First-principles data

crystal & symmetry & method & calculated VBM–CBM gap [eV] & measured \\
\hline
scheelite NbLaO$_4$ & - & r²SCAN & 4.7 & NbLaO4 (C2/c): optical gap = 4.35 eV (from a fit that allows for excitons, at an unstated temperature, by diffuse reflectance, on a powder) \\
WLa$_3$N$_5$ & I4/mcm & HSE & 1.6 & - \\